[r2SCAN+rVV10] ZnIn2Te4 [I-4], at 300 K: lattice thermal conductivity along the a axis = 3.6 W/mK, lattice contribution to the b-axis thermal conductivity = 3.6 W/mK, phonon thermal conductivity parallel to c = 3.4 W/mK [measured: thermal conductivity 2.1 W/(m K) (300 K)]